Computed values

* Th2TiGeO8 (I-4m2): r²SCAN, quasi-harmonic to first order, at constant pressure heat capacity at constant pressure at 300 K by r2SCAN 232 J/(mol K)
* ZrMoP (zirconium molybdenum phosphide) (P-62m): r²SCAN, quasi-harmonic to first order, at constant pressure heat capacity at constant pressure at 300 K by r2SCAN 68.1 J/(mol K)
* β-BaCu2S2, element: Cu: r²SCAN+rVV10, harmonic ratio of the lowest phonon gap's upper edge to its lower (1 if there is no gap) by r2SCAN 1.17, zero-point energy by r2SCAN 27.4 meV per atom, vibrational entropy at 298 K by r2SCAN 190.5 J/(mol K), harmonic heat capacity at 298 K by r2SCAN 118.5 J/(mol K), mean frequency of Cu's vibrations by r2SCAN 99 cm⁻¹, root-mean-square displacement of Cu along one axis at 298 K by r2SCAN 0.129 Å
* Ba2CoMoO6 (Fm-3m): harmonic phonons (r²SCAN+U, with PBE+U's Born charges) ratio of the lowest phonon gap's upper edge to its lower (1 if there is no gap) by r2SCAN+U 1.08, zero-point energy by r2SCAN+U 56.5 meV per atom, vibrational entropy at 298 K by r2SCAN+U 231 J/(mol K), harmonic heat capacity at 298 K by r2SCAN+U 203 J/(mol K)
* D022 NbPd3 (I4/mmm): PET-OMAD-S (machine-learned potential) lowest optical phonon at the zone centre (negative if imaginary) 146.4 cm⁻¹, mean linear thermal expansion coefficient at 300 K 10.71 10⁻⁶/K, thermal expansion coefficient across the c axis at 300 K 9.116 10⁻⁶/K, thermal expansion coefficient along the c axis at 300 K 13.88 10⁻⁶/K, mean Grüneisen parameter at 300 K 2.538, heat capacity at constant pressure at 300 K 97.56 J/(mol K)
* CaAlSiH (P3m1): DFT (PBEsol) entropy at 298.15 K 83.12 J/(mol K)
* TbRe2AlC (terbium rhenium aluminum carbide) (Cmcm): PET-OMat, quasi-harmonic to first order, at constant pressure, on a structure that the potential relaxed and DFT didn't heat capacity at constant pressure at 300 K by a learned potential 109.0 J/(mol K)
* KPd2Br5 (potassium palladium bromide) (Fdd2): a learned potential, harmonic, at constant volume, on a structure that the potential relaxed and DFT didn't harmonic heat capacity at 298 K by a learned potential 191.2 J/(mol K)
* Ti3O (titanium oxide) (P6_322): a learned potential, harmonic, at constant volume, on a structure that the potential relaxed and DFT didn't harmonic heat capacity at 298 K by a learned potential 82.0 J/(mol K)
* Th3SiC (Cmcm): PBEsol, quasi-harmonic to first order, at constant pressure heat capacity at constant pressure at 300 K by PBEsol 119.5 J/(mol K)
* α-MgH2 (P42/mnm): DFT (PBEsol) lowest optical phonon at the zone centre (negative if imaginary) 181.7 cm⁻¹, thermal expansion coefficient along the c axis at 300 K 6.772 10⁻⁶/K, heat capacity at constant pressure at 300 K 36.24 J/(mol K), entropy at 298.15 K 32.79 J/(mol K) [experiment: heat capacity 35.4 J/(mol K) (298.15 K, evaluated compilation), standard entropy 31.1 J/(mol K) (single crystal, 298 K)]
* wolframite-type NiMoO4 (P2/c): PBEsol, harmonic, at constant volume harmonic heat capacity at 298 K by PBEsol 111.6 J/(mol K)
* C15 LaPt2: DFT (PBEsol) lowest optical phonon at the zone centre (negative if imaginary) 59.02 cm⁻¹, mean linear thermal expansion coefficient at 300 K 10.29 10⁻⁶/K, mean Grüneisen parameter at 300 K 2.418, heat capacity at constant pressure at 300 K 75.54 J/(mol K), entropy at 298.15 K 131.97 J/(mol K)
* BaSmCuS3 (barium samarium copper sulfide) (Cmcm): self-consistent phonons (a learned potential corrected by r²SCAN, on DFT's structure as the potential relaxed it when warm) static frequency of the softest mode that doubles the cell at 300 K by SCPH in a potential corrected to r2SCAN 12 cm⁻¹, static frequency of the lowest optical mode at Γ at 300 K by SCPH in a potential corrected to r2SCAN 56 cm⁻¹, static frequency of the lowest optical mode at Γ, if it's polar, at 300 K by SCPH in a potential corrected to r2SCAN 56 cm⁻¹, lowest static frequency in the superlattice at 300 K by SCPH in a potential corrected to r2SCAN 12 cm⁻¹, vibrational entropy at 300 K by SCPH in a potential corrected to r2SCAN 210.6 J/(mol K), vibrational free energy at 300 K by SCPH in a potential corrected to r2SCAN -27.2 meV per atom
* ScInAlN3 (P3m1): PET-OMAD-S (machine-learned potential) entropy at 298.15 K 104.16 J/(mol K)
* MgBe2P2 (magnesium beryllium phosphide) (P-3m1): r²SCAN+rVV10, harmonic, at constant volume harmonic heat capacity at 298 K by r2SCAN 99.0 J/(mol K)
* Ca8Si17O36F12 (P2): a learned potential, harmonic, at constant volume, on a structure that the potential relaxed and DFT didn't harmonic heat capacity at 298 K by a learned potential 1212 J/(mol K)
* HfGeTe (P4/nmm), element: Te: PBEsol, harmonic ratio of the lowest phonon gap's upper edge to its lower (1 if there is no gap) by PBEsol 1, zero-point energy by PBEsol 26.0 meV per atom, vibrational entropy at 298 K by PBEsol 109.5 J/(mol K), mean frequency of Te's vibrations by PBEsol 135 cm⁻¹, mean force constant of Te by PBEsol 145 N/m, root-mean-square displacement of Te along one axis at 0 K by PBEsol 0.0329 Å
* Sm3SbO7 (Amm2): r²SCAN, harmonic, at constant volume harmonic heat capacity at 298 K by r2SCAN 218 J/(mol K)
* ScNi2Al3 (P6/mmm), element: Sc: r²SCAN, harmonic, at constant volume harmonic heat capacity at 298 K by r2SCAN 132.6 J/(mol K)
* wurtzite MgS: PBEsol, harmonic, at constant volume harmonic heat capacity at 298 K by PBEsol 43.8 J/(mol K) [experiment: MgS (Fm-3m): heat capacity 45.6 J/(mol K) (298 K)]
* rock-salt PbS: PET-OMAD-S (machine-learned potential) mean linear thermal expansion coefficient at 300 K 22.45 10⁻⁶/K, mean Grüneisen parameter at 300 K 2.293, heat capacity at constant pressure at 300 K 50.70 J/(mol K), entropy at 298.15 K 92.40 J/(mol K) [experiment: linear thermal expansion coefficient 19 10⁻⁶/K (galena, 300 K), Grüneisen parameter 1.98 (polycrystal, 320 K), heat capacity 49.5 J/(mol K) (298 K), standard entropy 91.2 J/(mol K) (298.15 K, evaluated compilation)]
* B2AlN3 (P3m1): DFT (PBEsol) entropy at 298.15 K 37.770 J/(mol K)
* ZnCo2O4 (Fd-3m): PBEsol, harmonic ratio of the lowest phonon gap's upper edge to its lower (1 if there is no gap) by PBEsol 1, zero-point energy by PBEsol 78.9 meV per atom, vibrational entropy at 298 K by PBEsol 100.8 J/(mol K), harmonic heat capacity at 298 K by PBEsol 122.5 J/(mol K)
* NaInSe2 (sodium indium selenide) (R-3m): DFT (PBEsol) lowest optical phonon at the zone centre (negative if imaginary) 93.43 cm⁻¹, mean linear thermal expansion coefficient at 300 K 19.98 10⁻⁶/K, thermal expansion coefficient across the c axis at 300 K 16.36 10⁻⁶/K, thermal expansion coefficient along the c axis at 300 K 27.24 10⁻⁶/K, mean Grüneisen parameter at 300 K 1.464, heat capacity at constant pressure at 300 K 99.12 J/(mol K)
* KCuS2 (potassium copper sulfide) (Cmcm), element: Cu: harmonic phonons in HSE06 (as a correction to r²SCAN's) ratio of the lowest phonon gap's upper edge to its lower (1 if there is no gap) by HSE06 1.34, zero-point energy by HSE06 34.6 meV per atom, vibrational entropy at 298 K by HSE06 141.2 J/(mol K), harmonic heat capacity at 298 K by HSE06 91.2 J/(mol K), mean frequency of Cu's vibrations by HSE06 208 cm⁻¹, mean force constant of Cu by HSE06 237 N/m
* ZnTe (zinc telluride), under 3 GPa: PET-OMAD-S (machine-learned potential) mean linear thermal expansion coefficient at 300 K 5.014 10⁻⁶/K, mean Grüneisen parameter at 300 K 0.637, heat capacity at constant pressure at 300 K 47.84 J/(mol K), entropy at 298.15 K 79.90 J/(mol K) [experiment: ZnTe (F-43m) at ambient pressure: linear thermal expansion coefficient 8.2 10⁻⁶/K (300 K), standard entropy 82.12 J/(mol K) (298 K, from fit to measured heat capacities, calorimetry); ZnTe (sphalerite, F-43m) at ambient pressure: heat capacity 51 J/(mol K) (298 K); ZnTe (zincblende, F-43m) at ambient pressure: Grüneisen parameter 0.07 (low-temperature limit, from thermal expansion)]
* Tl2P2S6 (Immm), element: Tl: a learned potential, harmonic, on a structure that the potential relaxed and DFT didn't ratio of the lowest phonon gap's upper edge to its lower (1 if there is no gap) by a learned potential 1.15, zero-point energy by a learned potential 43.1 meV per atom, vibrational entropy at 298 K by a learned potential 350 J/(mol K), mean frequency of Tl's vibrations by a learned potential 40 cm⁻¹, root-mean-square displacement of Tl along one axis at 298 K by a learned potential 0.174 Å
* Li-Au-Ga compound Li2AuGa (F-43m): DFT (PBEsol) lowest optical phonon at the zone centre (negative if imaginary) 134.1 cm⁻¹, mean linear thermal expansion coefficient at 300 K 21.18 10⁻⁶/K, mean Grüneisen parameter at 300 K 1.734, heat capacity at constant pressure at 300 K 92.60 J/(mol K), entropy at 298.15 K 124.28 J/(mol K)
* CaN2 (calcium nitride) (I4/mmm): PBEsol, harmonic, at constant volume harmonic heat capacity at 298 K by PBEsol 58.8 J/(mol K)
* In2Si2O7 (C2/m): DFT (PBEsol) lowest optical phonon at the zone centre (negative if imaginary) 106.8 cm⁻¹, mean linear thermal expansion coefficient at 300 K 2.161 10⁻⁶/K, mean Grüneisen parameter at 300 K 0.436, heat capacity at constant pressure at 300 K 189.5 J/(mol K), entropy at 298.15 K 189.6 J/(mol K)
* Hg-Pb-Bi compound HgPb5Bi2 (I4/mmm): PBEsol, quasi-harmonic to first order, at constant pressure, with the electrons' part, if any heat capacity at constant pressure at 300 K by PBEsol 216.8 J/(mol K)